GdK₃O₈P₂ (space group P2₁/m); r²SCAN; net spin moment: 0.5 μ_B/atom; vs lab value: saturation moment per atom = 0.4807 μB (powder, in a saturating field, 1.8 K, saturation of M(H) up to 7 T)
Rb4LiPu3O12 (space group I4/m); r2SCAN+U; net spin moment: 0.1 μ_B/atom
dimanganese silicate (space group Pnma); rev-vdW-DF2 (remark: in its own antiferromagnetic order); net spin moment: 0.0 μ_B/atom
AlGaN₂ (space group P3m1); r2SCAN+rVV10; net spin moment: 0.0 μ_B/atom